Computed values

Crystal	Space group	System	Theory	Result	observed
rutile NbO2	P42/mnm	compare: structure	DFT-LDA	volume in the local-density approximation 11.42 Å^3/atom; energy of formation ΔEf (DFT-LDA) -2.878 eV/atom	formation enthalpy = -2.75 eV/atom (rutile type); NbO2 (I41/a): volume = 11.72 Å³/atom (diffraction)
CuPdPtS3	Imm2	compare: mixture	DFT-LDA	volume in the local-density approximation 17.35 Å^3/atom; energy of formation ΔEf (DFT-LDA) -0.381 eV/atom	-
ZnTi(BO3)2	#148	compare: mixture	DFT-LDA	volume in the local-density approximation 8.76 Å^3/atom; energy of formation ΔEf (DFT-LDA) -2.696 eV/atom	-
LiPdF2	#166	compare: mixture	DFT-LDA	volume in the local-density approximation 9.92 Å^3/atom; energy of formation ΔEf (DFT-LDA) -2.089 eV/atom	-
La2Be2TiO7	#113	compare: mixture	DFT-LDA	volume in the local-density approximation 11.88 Å^3/atom; energy of formation ΔEf (DFT-LDA) -3.470 eV/atom	-
LiLaO2	P21/c	compare: mixture	DFT-LDA	volume in the local-density approximation 12.42 Å^3/atom; energy of formation ΔEf (DFT-LDA) -3.104 eV/atom	-
cubic Laves phase YCo2	Fd-3m	compare: mixture	DFT-LDA	volume in the local-density approximation 13.81 Å^3/atom; energy of formation ΔEf (DFT-LDA) -0.247 eV/atom; maximum local magnetic moment (LDA) 0.00 μB	volume = 15.65 Å³/atom (diffraction)